compound, source, conventional cell volume [Å³]
"C7H5NO2 (P-1, Z = 2, 293 K, diffraction)", experimental, 297.2
"C8H7BF4O2Si (P-1, 46 atoms per cell, 100 K, diffraction)", experimental, 533.9
"Ce7O12 (Pr7O12 type, R-3, Z = 3, hexagonal axes, neutron diffraction)", experimental, 900.6
"LiMnO2 (Pmmn, Z = 2, diffraction)", experimental, 73.88
"Yb2O3 (Ia-3, Z = 16)", experimental, 1135
"AmB6 (CaB6 type, Pm-3m, 7 atoms per cell)", experimental, 69.7
"NiCo2O4 (spinel, Fd-3m, Z = 8, powder, X-ray diffraction)", experimental, 531.4
"Ho2S3 (Pnma, Z = 4, X-ray powder diffraction)", experimental, 423.2